1. AgIn₃P₂Se₂ [P4̄m2, tetragonal]: r2SCAN+rVV10 average Bader volume of Ag 23.8 Å³, average Bader volume of In 21.4 Å³, average Bader volume of P 29.7 Å³, average Bader volume of Se 32.5 Å³
2. Fr₂KYF₆ [Fm3̄m, cubic]: r²SCAN V/N 21 Å^3/atom
3. ZrCoPt2 [I4/mmm]: r2SCAN+SOC orbital contribution to the Zr magnetic moment with spins oriented along the c axis -0.003 μ_B, orbital contribution to the Co magnetic moment with spins oriented along the c axis 0.069 μ_B, orbital moment μ_L of Co for spins parallel to the a axis 0.066 μ_B, orbital moment μ_L of Pt for spins parallel to the a axis 0.025 μ_B
4. Sr₂Sc₃Bi₄ [P2₁/c, monoclinic]: r2SCAN+rVV10 total magnetic moment per atom 0.1 μB per atom
5. CuMgPt2O6 [Cmmm]: r²SCAN ΔE_f -1.2 eV/atom
6. gaudefroyite (Ca₄Mn₃O₃(BO₃)₃(CO₃)): r2SCAN+U switching energy barrier ΔE (upper limit) 389 meV atom⁻¹
7. Pb₂SnSeTe₂ [P1, triclinic], neutral Se vacancy defect (Vac_Se) (next to 3 Pb and 3 Sn), 24-site supercell, all Δμ = 0 relative to the elemental phases: LDA (remark: doubtful: it includes the strain energy of another functional's geometry) ΔE_f 2.3 eV
8. Mg3Sb2 [P-3m1], N on Sb's site, in the growth that favours it most: r2SCAN+rVV10 with HSE06 band edges defect formation energy ΔH_D,q (q = 0, E_F = E_V) 1.61 eV
9. Na₂U(PO₄)₂ [P3̄, trigonal]: r2SCAN+U ΔE_f -2.8 eV/atom
10. IrAsS [Pmn2₁, orthorhombic]: r²SCAN pressure coefficient of the band gap dE_g/dP 19.7 meV/GPa, calculated band-gap deformation potential dE_g/d ln V -3.39 eV, calculated volume deformation potential of the minimum direct band gap -0.15 eV, B 172 GPa
11. Ti₃Nb₃Sn₂ [R32, rhombohedral]: r²SCAN average spin moment per Ti atom including induced moments 0.59 μ_B
12. Y₅O₄(TeO₃)₂Cl₃ [C2/m, monoclinic]: r²SCAN minimum Te–O interatomic distance 1.82 Å, minimum Y–O interatomic distance 2.14 Å, minimum Y–Cl interatomic distance 2.86 Å
13. Sr₂Sb₂O₂S₃ [C2/m, monoclinic]: r²SCAN (remark: without LO-TO splitting) highest-frequency Γ mode without LO–TO splitting 647 cm-1
14. ordered K₀.₅Rb₀.₅CdIrCl₆ [C2, monoclinic], uniaxial strain ε = +1% along [100]: HSE06 calculated VBM–CBM gap 3.8 eV
15. Ga₂TeS₂ [Cc, monoclinic], Si incorporated on the Ga sublattice (Si_Ga), 4a position (0, 0.07, 0), optimal growth conditions for forming this defect: r2SCAN+rVV10 with HSE06 band edges (remark: further charges may be stable) energy of defect formation with the Fermi level at the gap centre 0.80 eV
16. Cu₂SnS₄ [R3̄m, rhombohedral]: r²SCAN total magnetic moment per atom 0.0 μB per atom
17. MgAl₂Se₂S₂ [R3̄m, rhombohedral]: r2SCAN+rVV10 Al quadrupolar coupling constant C_Q (absolute value) 10.0 MHz, highest nuclear quadrupole resonance frequency of aluminum 3.01 MHz, principal EFG component V_zz at the Se site -12.5 ×10²¹ V/m², Se-site field-gradient asymmetry parameter 0.00, principal EFG component V_zz at the S site 7.18 ×10²¹ V/m², S-site field-gradient asymmetry parameter 0.00
18. SnGeS3 [P21/c], Ge on Sn's site: HSE06 E(0/2-) - E_VBM 1.54 eV, E_CBM - E(0/2-) 0.62 eV
19. BAl₂PSb₂ [Imm2, orthorhombic]: PBEsol bulk modulus 72 GPa
20. ordered Sn₀.₅Si₀.₁₂₅Ge₀.₃₇₅ [Cm, monoclinic], uniaxial ε_[001] = +1%, ε_⊥ = 0: GFN1-xTB (tight binding) lowest zone-centre optic mode frequency (negative when imaginary) 21.22 cm-1
21. ordered Ba₃In₀.₅Ga₀.₅O₅ [I4̄2m, tetragonal]: LAK (remark: doubtful: it includes the strain energy of another functional's geometry) ΔE_f -2.5 eV/atom
22. SrYS₂ [P4/mmm, tetragonal]: r²SCAN visible light transmission (VLT) through a 10 nm film 90 %, hyperbolic bandwidth 0.00 eV, interband ε_2 averaged over 800–2500 nm 0.25
23. AgPtAsS2 [Cmc21], (001) surface, ending in As over AgPt, from the bulk band edges: HSE06 VBM depth below vacuum 5.3 eV
24. VO2 [P-1]: r2SCAN+U calculated VBM–CBM gap 1.2 eV; vs lab value: band gap = 0.6 eV (infrared micro-reflectance and micro-ellipsometry)
25. V₂AlC(0001) [P6₃/mmc] on top of BN(110) [F4̄3m]: r2SCAN+rVV10 with HSE06 band edges (remark: this method failed a lab check: a barrier's change between two metals on one substrate) electron Schottky barrier 3.17 eV, hole Schottky barrier 2.62 eV
26. AgAu₅ [P6̄2m, hexagonal]: r²SCAN optical absorption per unit volume of a small spherical particle in water between 400 and 700 nm 32 μm²/μm³, optical absorption per unit volume of a small spherical particle in water between 700 and 1350 nm 0.98 μm²/μm³
27. La₂Rh₃Cu₇ [P2/m, monoclinic]: r²SCAN R at λ = 450 nm 55 %, R at λ = 550 nm 61 %, R at λ = 633 nm 63 %, R at λ = 650 nm 63 %
28. SrZr₄N₆ [Cmcm, orthorhombic]: r²SCAN calculated VBM–CBM gap 0.9 eV
29. Hf₂CoPd [Amm2, orthorhombic]: OFR2 (remark: doubtful: it includes the strain energy of another functional's geometry) ΔE_f -0.5 eV/atom
30. ordered In₀.₂₅Al₀.₇₅Sb [I4̄2m, tetragonal], (100) in-plane biaxial strain of +2%: r²SCAN (remark: doubtful) static dielectric constant κ 13
31. V₅CoIr₄ [P4/mmm, tetragonal]: r²SCAN magnetisation μ_0M 0.16 T, spin polarization of the density of states at the Fermi level 14 %
32. YZrZn₂ [P4/mmm, tetragonal]: r²SCAN (remark: metallic, and in good metals electrons carry most of the heat) electronic heat conductivity λ_e at 300 K by the Wiedemann–Franz–Lorenz law 13 W m-1 K-1, B/G 2.20, longitudinal sound velocity v_L 4.59 km s⁻¹, transverse wave speed c_T 2.44 km s⁻¹, Debye velocity 2.73 km s⁻¹, Debye characteristic temperature 298 K, minimum lattice thermal conductivity 0.71 W m-1 K-1